Calculations on BaSiF6 (barium hexafluorosilicate) [R-3m] with DFT (PBEsol) yield an elastic modulus C33 of 133.4 GPa, an elastic modulus C44 of 19.59 GPa, a νH of 0.303, a speed of sound (longitudinal, polycrystalline) of 4.670 km s⁻¹ and a Debye characteristic temperature from elastic data of 351.9 K. Calculations on Co2ZrSi2 [I4/mmm] (at 5 gigapascals) with DFT (PBEsol) yield an elastic modulus C33 of 379.9 GPa, an elastic modulus C44 of 133.2 GPa, a νH of 0.261, a speed of sound (longitudinal, polycrystalline) of 7.541 km s⁻¹, an isotropic aggregate VS of 4.289 km s⁻¹ and a Debye characteristic temperature from elastic data of 606.2 K. Calculations on GaBAs2 [P-4m2] with DFT (PBEsol) yield an elastic modulus C33 of 177.5 GPa, an elastic modulus C44 of 74.17 GPa, a νH of 0.225, a theoretical Vickers hardness (Hv, empirical model) of 9.873 GPa, a speed of sound (longitudinal, polycrystalline) of 5.860 km s⁻¹ and an isotropic aggregate VS of 3.490 km s⁻¹. With DFT (PBEsol), we obtain for PdCdF6 [R-3] an elastic modulus C33 of 63.62 GPa, an elastic modulus C44 of 30.84 GPa, a νH of 0.265, a speed of sound (longitudinal, polycrystalline) of 3.197 km s⁻¹, an isotropic aggregate VS of 1.808 km s⁻¹ and a Debye characteristic temperature from elastic data of 251.0 K. Calculations on TiWAl6 [P4/mmm] with DFT (PBEsol) yield an elastic modulus C33 of 277.2 GPa, an elastic modulus C44 of 106.0 GPa, a νH of 0.204, a speed of sound (longitudinal, polycrystalline) of 6.958 km s⁻¹, an isotropic aggregate VS of 4.243 km s⁻¹ and a Debye characteristic temperature from elastic data of 564.7 K. Calculations on TiWRuC [P-6m2] with DFT (PBEsol) yield an elastic modulus C33 of 514.1 GPa, an elastic modulus C44 of 72.31 GPa, a νH of 0.325, a speed of sound (longitudinal, polycrystalline) of 6.071 km s⁻¹, an isotropic aggregate VS of 3.094 km s⁻¹ and a Debye characteristic temperature from elastic data of 445.7 K. Calculations on InAl2N3 [P3m1] (-3% equibiaxial strain in (0001)) with DFT (PBEsol) yield an elastic modulus C33 of 440.0 GPa, an elastic modulus C44 of 60.97 GPa, an elastic strain energy of 27.51 meV/atom, a ⟨σ∥⟩ (tension positive) of -12.50 GPa, a νH of 0.319 and a speed of sound (longitudinal, polycrystalline) of 7.934 km s⁻¹. With DFT (LDA), we obtain for wurtzite magnesium telluride an elastic modulus C33 of 60.51 GPa, an elastic modulus C44 of 10.17 GPa, a νH of 0.364, a speed of sound (longitudinal, polycrystalline) of 3.737 km s⁻¹, an isotropic aggregate VS of 1.729 km s⁻¹ and a Debye characteristic temperature from elastic data of 182.1 K. With DFT (PBEsol), we obtain for rutile GeO2 [P42/mnm] an elastic modulus C33 of 534.3 GPa, an elastic modulus C44 of 140.9 GPa, a νH of 0.260, a speed of sound (longitudinal, polycrystalline) of 8.111 km s⁻¹, an isotropic aggregate VS of 4.622 km s⁻¹ and a Debye characteristic temperature from elastic data of 723.7 K. In experiments on it, the C33 is 599.4 GPa (single crystal, ultrasonics), the C44 is 161.5 GPa (single crystal, ultrasonics), the Poisson's ratio is 0.256 (rutile, 293 K, Hill average of single-crystal elastic constants, ultrasonic pulse), the longitudinal speed of sound is 8.56 km/s (rutile, 298 K), the transverse speed of sound is 4.9 km/s (rutile, 298 K) and the Debye temperature is 870 K (tetragonal). With DFT (PBEsol), we obtain for LiIS3 [P63] an elastic modulus C33 of 28.05 GPa, an elastic modulus C44 of 1.08 GPa and a νH of 0.324. With DFT (PBEsol), we obtain for InAlN2 [R-3m] an elastic modulus C33 of 468.7 GPa, an elastic modulus C44 of 121.8 GPa, a νH of 0.238, a speed of sound (longitudinal, polycrystalline) of 7.652 km s⁻¹, an isotropic aggregate VS of 4.488 km s⁻¹ and a Debye characteristic temperature from elastic data of 677.9 K. Calculations on BaLi5 [P6/mmm] with DFT (LDA) yield an elastic modulus C33 of 18.20 GPa, an elastic modulus C44 of 3.15 GPa, a νH of 0.358, a speed of sound (longitudinal, polycrystalline) of 3.261 km s⁻¹, an isotropic aggregate VS of 1.532 km s⁻¹ and a Debye characteristic temperature from elastic data of 171.8 K. Calculations on AgYSi2O6 [P4/mmm] (at 4 gigapascals) with DFT (PBEsol) yield an elastic modulus C33 of 381.8 GPa and an elastic modulus C44 of 177.3 GPa. With DFT (PBEsol), we obtain for Al2BSb3 [P3m1] an elastic modulus C33 of 139.9 GPa, an elastic modulus C44 of 29.14 GPa, a νH of 0.270, a theoretical Vickers hardness (Hv, empirical model) of 5.055 GPa, a speed of sound (longitudinal, polycrystalline) of 4.769 km s⁻¹ and an isotropic aggregate VS of 2.678 km s⁻¹. With DFT (PBEsol), we obtain for KBrF4 (potassium tetrafluorobromate) [I4/mcm] an elastic modulus C33 of 37.00 GPa, an elastic modulus C44 of 10.73 GPa, a νH of 0.324, a speed of sound (longitudinal, polycrystalline) of 3.325 km s⁻¹, an isotropic aggregate VS of 1.696 km s⁻¹ and a Debye characteristic temperature from elastic data of 217.3 K. Calculations on TiZr2NbN4 [P-6m2] with DFT (PBEsol) yield an elastic modulus C33 of 581.6 GPa, an elastic modulus C44 of 116.0 GPa, a νH of 0.272, a speed of sound (longitudinal, polycrystalline) of 8.196 km s⁻¹, an isotropic aggregate VS of 4.587 km s⁻¹ and a Debye characteristic temperature from elastic data of 687.7 K.